Computed values

Within LAK, rhombohedral chromium(III) bromide is found to have a spin moment at the Cr site of 2.88 μB. In experiments on it, the ordered moment is 2.83 μB (rhombohedral BiI3 type, for Cr, polarized neutron diffraction). Within revTPSS, orthorhombic chrome carbide is found to have a spin moment at the Cr site of 0.00 μB and a spin moment at the C site of 0.00 μB.